r2SCAN with HSE06 band edges predicts that a Cl atom occupying an O lattice site in schafarzikite-type MgSb2O4 (Wyckoff site 8h, x = 0.13, y = 0.4, z = 0, growth conditions giving the lowest defect formation energy) (remark: further charges may be stable) has a formation energy with Fermi level in mid gap of 0.78 eV.

DFT-PBEsol predicts that Ir4PdPt3 in I4/mmm has a density of states within about 0.2 eV of the Fermi level of 1.353 states/eV per atom, a shear modulus (Hill average) of 143.7 GPa, a Young's modulus (Hill average) of 375.8 GPa, an elastic constant C11 of 500.7 GPa, an elastic constant C12 of 214.6 GPa and an elastic constant C13 of 260.9 GPa.

DFT-r2SCAN predicts that Sr2GaAl3 in Pmm2 has a states at the Fermi level per eV per atom of its element (Sr 4d) of 0.43, a states at the Fermi level per eV per atom of its element (Ga 4s) of 0.005, a states at the Fermi level per eV per atom of its element (Ga 4p) of 0.42 and a states at the Fermi level per eV per atom of its element (Al 3p) of 0.45.

DFT-r2SCAN gives Li2ZrN2 in P-3m1 (at 300 K) a lattice thermal conductivity (a) of 16 W/(m K), a lattice thermal conductivity (b) of 16 W/(m K) and a lattice thermal conductivity (c) of 8.0 W/(m K).

DFT-r2SCAN gives Sr2SiO4 in Fddd (at T = 300 K) a frequency below which heat is carried in 100 nm grains (50%) of 72 cm-1 and a frequency below which heat is carried in 100 nm grains (90%) of 167 cm-1.

r2SCAN+rVV10 gives FrCl in Fm-3m a formation energy of -2.22 eV/atom.

HSE06 + spin-orbit coupling gives RuFeP4 in P2/m a undoped Seebeck coefficient (best conducting, 600 K) of 727 μV/K, a undoped Seebeck coefficient (best conducting, 900 K) of 590 μV/K, a undoped Seebeck coefficient (second, 600 K) of 85 μV/K, a undoped Seebeck coefficient (second, 900 K) of -122 μV/K, a undoped Seebeck coefficient (third, 600 K) of 42 μV/K and a undoped Seebeck coefficient (third, 900 K) of -84 μV/K.

DFT-PBEsol predicts that AgLi4Cl5 in R3m (+1% uniaxial deformation along [1-100]) has a volume of 21.2 Å³/atom.

DFT-HSE06 gives Ba3PuTi2O9 in P-3m1 a calculated least direct gap of 3.21 eV.

r2SCAN+rVV10 with HSE06 band edges gives CuC2N3 in Cmcm a p type limit above valence band of 0.46 eV and a n type limit below conduction band of 0.57 eV.

DFT-r2SCAN gives the (100) facet of Mn4CoO8 in C2/m (top layer 2 O, then CoMn2) a work function of 4.28 eV.

r2SCAN+rVV10 predicts that C9H6O in P212121 has an energy above hull of 339 meV/atom, a cohesive energy of 5.33 eV/atom and a density of 1.35 g/cm³.

r2SCAN+U gives SnFeZnF6 in C2 a field gradient Vzz (Zn) of 2.92 ×10²¹ V/m², a field gradient's asymmetry (Zn) of 0.28, a quadrupole coupling size (Zn) of 8.62 MHz, a highest NQR line (Zn) of 2.55 MHz, a field gradient Vzz (Fe) of 15.9 ×10²¹ V/m² and a field gradient's asymmetry (Fe) of 0.10.

DFT-r2SCAN predicts that K6Ge2O7 in P21/c has an electrons per atom (filled shells, O 2p) of 5.2 and a band centre from the valence band top (filled shells, O 2p) of -1.19 eV.

PBEsol+U gives FeLiF6 in P312 (remark: without LO-TO splitting) a highest zone-center phonon frequency of 669 cm-1.

r2SCAN+U gives CrCeNa2F8 in P-1 a nearest neighbours (Cr–F) of 1.90 Å, a nearest neighbours (Ce–F) of 2.20 Å and a nearest neighbours (Na–F) of 2.28 Å.

DFT-r2SCAN gives the (11-21) facet of Rh3BaGe2 in P6/mmm a work function of 3.64 eV.

Experiment gives unstrained Sc2Si2O7 (thortveitite, C2/m) a refractive index of 1.756 (single crystal, at 589 nm, least principal value). DFT-PBEsol gives thortveitite (Sc2Si2O7) in C2/m (+1% strain along the [001] axis, no transverse cell relaxation) a lowest optical phonon at the zone centre (negative if imaginary) of 137.7 cm⁻¹, a mean electronic relative permittivity of 3.598 and a long-wavelength refractive index (mean over directions) of 1.897.

DFT-r2SCAN gives CsKNaH3 in P21/m a hole mass (at 11° from [101]) of 1.4 m_e, a hole mass (at 8° from [10−1]) of 2.0 m_e and a hole mass (along b) of 2.0 m_e.

r2SCAN+U gives the (01-12) facet of Mn2Sr3O8 in R-3m (top layer O, then Sr, O and Mn, from the bulk band edges) a surface ionization energy of 5.27 eV.

r2SCAN with HSE06 band edges predicts that N on O's site in tetragonal SrHfO3 in I4/mcm (site 4a at 0 0 0.25) (remark: The perfect crystal gains by a distortion that a defect or a carrier set off in another calculation, so it is probably unstable at 0 K, and these numbers are for the undistorted form) has a transition level above valence band (+3/+2) of 1.05 eV, a transition level below conduction band (+3/+2) of 4.68 eV, a transition level above valence band (0/-1) of 2.03 eV and a transition level below conduction band (0/-1) of 3.69 eV.

DFT-r2SCAN predicts that ErLiS2 in R-3m (remark: 4f levels left out) has an energy above hull of 0.0 meV/atom and a density of 4.97 g/cm³.

DFT-r2SCAN gives Sc2YLaS4 in P2/m a mean Bader basin volume (La) of 21.4 Å³, a mean Bader basin volume (Y) of 15.8 Å³, a mean Bader basin volume (Sc) of 11.1 Å³ and a mean Bader basin volume (S) of 25.9 Å³.

DFT-r2SCAN gives Co6NiP4 in P-6m2 a formation energy of -0.43 eV/atom.

In experiments on SnFe (hexagonal kagome (alternating Fe3Sn and Sn2 layers), P6/mmm), the work function is 4.1 eV (film, (0001) face, secondary electron cut-off photoemission). DFT-r2SCAN predicts that the (10-11) facet of hexagonal SnFe (top layer 2 Fe, then Sn) has a work function of 3.92 eV.

diffusion Monte Carlo on cohesion (with LDA's fixed nodes) predicts that beta-BaB4O7 has a cohesive energy by diffusion Monte Carlo of 6.66 eV per atom.

DFT-PBEsol gives ordered CaIn0.8Al0.2 in P4/mmm a lowest optical phonon at the zone centre (negative if imaginary) of 49.87 cm⁻¹.

r2SCAN+rVV10 gives Hg2AgBSe4 in I-4 a states at Fermi level with spin-orbit coupling of 0.004 per eV per atom.

DFT-r2SCAN predicts that PtAs2 in Pnnm has a colour CIELAB (L*) of 77, a colour CIELAB (a*) of 1, a colour CIELAB (b*) of -1 and a colour CIELAB (C*) of 1.

DFT-r2SCAN predicts that RhCa6Sr2 in Fm-3m has an electrons per atom (filled shells, Rh 4d) of 9.2 and a band centre from the Fermi level (filled shells, Rh 4d) of -2.09 eV.

HSE06 + spin-orbit coupling gives Hf4Ca4O11 in Pm a undoped Seebeck coefficient with scattering by density of states (900 K) of 389 μV/K.

optB86b-vdW gives Si6CSn2Ge3 in C2 (biaxially strained by +1.6% in the (001) plane) a calculated band gap of 0.00 eV.